Computed values

Calculations on Ge<sub>5</sub>S<sub>3</sub>Se<sub>2</sub> [R-3m, #166] with WC yield a mean atomic volume of 21 Å3/atom.
With r2SCAN+rVV10, we obtain for Li<sub>3</sub>BiBr<sub>6</sub> [C2, #5] a mean atomic volume of 26 Å3/atom.
Calculations on LiOsCl<sub>6</sub> [C2/m, #12] with r2SCAN+rVV10 yield a mean atomic volume of 23 Å3/atom.
Calculations on post-perovskite magnesium metasilicate (+1.2% uniaxial strain along [100]) with PBEsol yield a mean atomic volume of 8 Å3/atom. In the lab, unstrained MgSiO3 (Pbca) shows a volume of 10.39 Å³/atom (diffraction).